Simulation summary

crystal; symmetry; system; method; remark; result; expt.
Mo₂Ru₃Co₃; P-6m2; Mn replacing Mo (Mn_Mo) (site 2 of 2), 1/6 substitution; r2SCAN; -; density of states within about 0.4 eV of the Fermi level 0.870 states/eV per atom; -
ScAlO3; P63cm; -; r2SCAN; -; volume 10 Å³/atom; ScAlO3 (Pnma): volume 9.30 Å³/atom (diffraction)
K2Zn(H2P2O7)2·2H2O; P-1; Nd on Zn's site, in the growth that favours it most; r2SCAN with HSE06 band edges; -; formation energy with Fermi level in mid gap 2.31 eV; -
Ta₂RuPtSn₂; I-42d; Pt vacancy (V_Pt), defect formation energy minimized over growth conditions; r2SCAN with HSE06 band edges; further charges may be stable; formation energy with Fermi level in mid gap 2.74 eV; -
Mn₂(PO₄)(P₂O₇); P-1; -; HSE06; -; sizes of the largest moments within atomic spheres (Mn) 3.28 μB; -
CaAg₄P₂; Cmmm; at p = 5 GPa; r2SCAN; -; "lattice constant a 4.068 Å; lattice constant b 14.85 Å; lattice constant c 4.046 Å; density 7.248 g/cm³; mean distance to the nearest neighbour 2.536 Å; shortest distance from Ag to its first shell of neighbours 2.569 Å"; -
YHBr2; P63/mmc; -2.4% biaxial strain in the (0001) plane; HSE06+D3; -; volume 22 Å³/atom; -
C15H17N3OS; P-1; -; r2SCAN+rVV10; -; "electron density of states mass 6.2 m_e; effective density of conduction states at 300 K 3.9e+20 per cm³; distance to the next conduction band 0.03 eV; hole mass 2.2 m_e; hole density of states mass 6.6 m_e; effective density of valence states at 300 K 4.2e+20 per cm³"; -
MnCoIr2; C2/m; -; r2SCAN; -; "largest atomic moment 3.59 μB; magnetisation 0.79 T; size of the spin polarisation at Fermi level 13 %; lead of parallel spins over the best other order -107 meV per magnetic atom"; -
CoFe₇; Fm-3m; -; r2SCAN+rVV10; -; formation energy 0.1 eV/atom; -
Sn2S3Te; C2/m; -; rVV10; -; formation energy -0.3 eV/atom; -
SrHfP₂O₈; P-3; -; vdW-DF3-opt1; doubtful: this method may have relaxed the cell to another structure than the given one; volume 13 Å³/atom; -